crystal & symmetry & system & method & remark & result & experimental value \\
\hline
cubic ordered LiBa$_{0.5}$Sr$_{0.5}$H$_{3}$ & Fm$\bar{3}$m, No. 225 & - & DFT (r2SCAN) & - & minimum lithium–hydrogen bond distance d$_{min}$ 1.95 Å; minimum barium–hydrogen bond distance d$_{min}$ 2.76 Å; minimum strontium–hydrogen bond distance d$_{min}$ 2.76 Å & - \\
hexagonal CuSCN & P6$_{3}$mc, No. 186 & Si$_{\mathrm{N}}$ center & hybrid DFT (HSE06) & - & charge-state transition level (+/0) referenced to the VBM 0.52 eV; charge-state transition level (+/0) under the CBM 2.68 eV; charge-state transition level (0/−) referenced to the VBM 1.64 eV; charge-state transition level (0/−) under the CBM 1.55 eV & - \\
monoclinic Rb$_{3}$Ba$_{2}$RhO$_{6}$ & C2/m, No. 12 & - & DFT (r2SCAN) & - & energy above the convex hull 50 meV atom⁻¹; crystal binding energy relative to isolated atoms 4.11 eV atom⁻¹; density ρ 5.42 g/cc & - \\
Fe(TeO3)F & P21/c & at 600 K & r²SCAN+U & - & 3rd-order/2nd-order force ratio in percent for thermal displacements with classical statistics 22; percentage contribution of four-phonon processes to the scattering of heat-carrying phonons 10; percentage of lattice thermal conductivity from wave-like tunnelling 21 & - \\
tetragonal TmAgMo$_{2}$O$_{8}$ & P4/nnc, No. 126 & non-spin-polarized & DFT (r2SCAN) & - & density ρ 6.46 g/cc & - \\
rhombohedral Ru$_{4}$Ir$_{3}$ & R$\bar{3}$m, No. 166 & (10$\bar{1}$4)-oriented surface & DFT (r2SCAN) & - & surface formation energy 3.06 J/m^2 & - \\
triclinic WNBr$_{3}$ & P$\bar{1}$, No. 2 & - & r²SCAN+rVV10 & - & atomic volume 27.6 Å^3/atom & - \\
tetragonal CsHF$_{2}$ & - & - & DFT (r2SCAN) & - & lattice vibrational free energy at 50 K 81 meV atom⁻¹; lattice vibrational free energy at 100 K 75 meV atom⁻¹; lattice vibrational free energy at 200 K 53 meV atom⁻¹; lattice vibrational free energy at 298 K 24 meV atom⁻¹; lattice vibrational free energy at 600 K -101 meV atom⁻¹; lattice vibrational free energy at 1000 K -317 meV atom⁻¹ & - \\
La4BiSbAs2 & P2/m & - & r²SCAN+rVV10 & - & elastic tensor component C$_{44}$ 52.3 GPa; elastic tensor component C$_{55}$ 52.0 GPa; elastic tensor component C$_{66}$ 37.2 GPa; elastic tensor component C$_{15}$ -18.0 GPa; elastic tensor component C$_{25}$ 18.2 GPa; elastic tensor component C$_{35}$ 0.1 GPa & - \\
tetragonal ThAl$_{4}$C$_{4}$ & I4/m, No. 87 & holes & HSE06 with spin–orbit coupling & - & maximum power factor per unit relaxation time (PF/τ) for Seebeck magnitudes ≥ 100 μV/K at 300 K 9.8 ×10¹⁰ W/(m K² s) & - \\
tetragonal FePd$_{5}$Zn$_{4}$ & P4/mmm, No. 123 & - & DFT (r2SCAN) & - & real relative permittivity (n² − k²) at 633 nm -8.3; optical dielectric constant (imaginary part, 633 nm) 13 & - \\
hexagonal Ni$_{3}$AuIn$_{2}$ & P$\bar{6}$m2, No. 187 & V$_{\mathrm{In}}^{0}$ center (9-fold site), 36-atom simulation cell, with respect to the elemental phases & DFT (r2SCAN) & - & formation enthalpy 2.95 eV & - \\
orthorhombic Cu$_{2}$SiTe$_{3}$ & Imm2, No. 44 & (010)-oriented surface, CuTe termination above SiTe & r²SCAN+rVV10 & - & work function φ 4.50 eV & - \\
hexagonal MoP & P$\bar{6}$m2, No. 187 & - & PET-OMAD-S (machine-learned potential) & - & lowest ω$_{opt}$(Γ) (< 0 if imaginary) 397.0 cm-1 & - \\
monoclinic InNbO$_{4}$ & - & Cl$_{\mathrm{O}}$ center, Wyckoff position 4g (0.24, 0.12, 0.6) & r²SCAN with HSE06 band edges & - & spectral width of the emission at T = 300 K (h⁺ capture, initial q = 0) 0.62 eV & - \\
monoclinic CaB$_{2}$N$_{2}$H$_{10}$ & C2, No. 5 & - & hybrid DFT (HSE06) & - & high-frequency dielectric constant 2.74; refractive index 1.66; birefringence 0.039; sub-bandgap reflectance 0.061; clamped-ion polarisability 10.5 Å³ per formula unit & - \\
orthorhombic LaPtAl & Pnma, No. 62 & - & DFT (r2SCAN) & - & relative change in cell parameter a (%) for a relative volume change of 1% 0.27; axial strain ε$_{b}$ (%) at a volume strain of 1% 0.32; per cent change in c-axis length for a unit-cell volume change of 1 per cent 0.41 & - \\
amorphous Ni55Ta20Si15Al10 & - & - & DFT (r2SCAN) & a learned potential made the glass; this method failed its lab check & total thermal conductivity (T = 100 K) 1.69 W m⁻¹ K⁻¹; total thermal conductivity (T = 150 K) 2.40 W m⁻¹ K⁻¹; total thermal conductivity (T = 200 K) 3.07 W m⁻¹ K⁻¹; total thermal conductivity (T = 250 K) 3.72 W m⁻¹ K⁻¹; total thermal conductivity (T = 400 K) 5.67 W m⁻¹ K⁻¹; total thermal conductivity (T = 500 K) 7.00 W m⁻¹ K⁻¹ & - \\
Hf5TiN6 & P2/m & - & hybrid DFT (HSE06) & - & average DOS within approximately ±0.4 eV of the Fermi level 0.281 states/eV per atom & - \\
α-quartz SiO$_{2}$ & - & Mg$_{\mathrm{Si}}$-Mg$_{\mathrm{Si}}$ pair & PBE0 & Mg_Si–Mg_Si can rearrange into a lower defect; the host may rearrange around Mg_Si(0) & E$_{bind}$ (energy cost of separating the pair) for (Mg$_{\mathrm{Si}}$-Mg$_{\mathrm{Si}}$)$^{0}$ from Mg$_{\mathrm{Si}}^{0}$ + Mg$_{\mathrm{Si}}^{0}$ 4.12 eV; E$_{bind}$ (energy cost of separating the pair) for (Mg$_{\mathrm{Si}}$-Mg$_{\mathrm{Si}}$)$^{-}$ from Mg$_{\mathrm{Si}}^{-}$ + Mg$_{\mathrm{Si}}^{0}$ 3.24 eV & - \\
monoclinic Ti$_{4}$Nb$_{4}$Mo$_{3}$ & C2/m, No. 12 & - & DFT (r2SCAN) & - & elastic tensor component C$_{46}$ -11.7 GPa & - \\
rhombohedral CuSiAsS & R3m, No. 160 & (11$\bar{2}$0)-oriented surface, 9.4 Å thick film & DFT (r2SCAN) & - & surface ionization potential 5.26 eV & - \\
enargite-type Cu$_{3}$PSe$_{4}$ & - & - & hybrid DFT (HSE06) & - & calculated E$_{g}$ (direct) 1.29 eV; calculated E$_{gap}$ with SO coupling 1.25 eV; density ρ 5.36 g/cc; decomposition energy ΔE$_{d}$ (compound minus competing phases) -65 meV atom⁻¹ & optical gap = 1.4 eV (at room temperature, by diffuse reflectance, on a powder), band gap = 1.4 eV (powder, 295 K, diffuse reflectance) \\
orthorhombic Au$_{8}$Zn & Immm, No. 71 & - & DFT (r2SCAN) & - & DOS at the Fermi level (SOC included) 0.31 per eV per atom & - \\